{"formula": "KPt2S3", "sg": "R-3m", "xc": "DFT-HSE06", "enthalpy of formation [eV atom⁻¹]": -0.83}
{"formula": "tungsten telluride", "sg": "R3m", "xc": "vdW-DF2", "calculated minimum direct band gap [eV]": 0.774}
{"formula": "rock salt barium sulphide", "xc": "DFT-PBEsol", "ρ [g cm⁻³]": 4.434, "⟨dNN⟩ [Å]": 3.165, "lattice parameter along the a axis [Å]": 6.331, "mean distance between the barium site and the 6 closest atoms [Å]": 3.165, "measured": "density = 4.25 g/cm³ (given as specific gravity), a = 6.39 Å (rock salt)"}
{"formula": "Ga3InAs4", "sg": "Amm2", "case": "+3% (001) biaxial strain", "xc": "DFT-r2SCAN", "lowest ω_opt(Γ) (< 0 if imaginary) [cm^-1]": 52.52}
{"formula": "Mo2S3Se", "case": "sheet, -1.5% uniaxial strain along a shortest lattice vector", "xc": "DFT-PBEsol", "directional harmonic mean hole mass ⟨1/mh*⟩⁻¹ [m0]": 0.629, "energy difference ΔE with respect to the unstrained lattice [meV atom⁻¹]": 2.922, "uniaxial stress (tension positive) [N/m]": -2.054}
{"formula": "ZrHfC2", "sg": "P4/mmm", "case": "superlattice period 1 + 1", "xc": "DFT-r2SCAN", "intrinsic resistivity at 300 K [μΩ·cm]": 16.3}
{"formula": "Zr2BrCl5", "sg": "Amm2", "xc": "DFT-HSE06", "calculated band gap Eg [eV]": 1.10}
{"formula": "α-quartz-type boron orthophosphate", "xc": "DFT-PBE", "ρ [g cm⁻³]": 2.93, "ΔE vs. competing phases [meV atom⁻¹]": 41, "cohesive energy of the solid [eV atom⁻¹]": 5.94, "measured": "density = 3.069 g/cm³ (high-pressure trigonal, quartz form, X-ray density)"}
{"formula": "Mg2LiKH6", "sg": "C2/m", "xc": "DFT-HSE06", "net magnetization [μB/atom]": 0.00}
{"formula": "zinc indium selenide", "sg": "I-4", "xc": "rev-vdW-DF2", "atomic volume [Å^3/atom]": 27.6, "measured": "volume = 26.60 Å³/atom (diffraction)"}
{"formula": "TaB2Se4", "sg": "P3m1", "xc": "DFT-r2SCAN", "remark": "the magnetic order is undecided", "site magnetic moment (max.) [μB]": 0.34, "magnetisation μ0M [T]": 0.06, "magnitude of the spin polarisation of the Fermi-level density of states [%]": 22, "E(lowest non-FM order) − E(FM) [meV per magnetic atom]": 0.0}
{"formula": "potassium hexaiodotechnetate", "sg": "Fm-3m", "xc": "DFT-r2SCAN", "enthalpy of formation [eV atom⁻¹]": -0.90}
{"formula": "ZnMgSe2", "sg": "P3m1", "xc": "revTPSS", "enthalpy of formation [eV atom⁻¹]": -0.96}
{"formula": "TiHf3", "sg": "Pm-3m", "xc": "PET-OMAD-S (machine-learned potential)", "atomic volume [Å^3/atom]": 20.3}
{"formula": "Cs2ScRe(CN)6", "sg": "Fm-3m", "xc": "DFT-r2SCAN", "net magnetization [μB/atom]": 0.00}
{"formula": "tetragonal VPbO3", "case": "magnetic moments reversed on every other (001) plane", "xc": "SCAN", "highest spin moment of any atom [μB]": 0.974}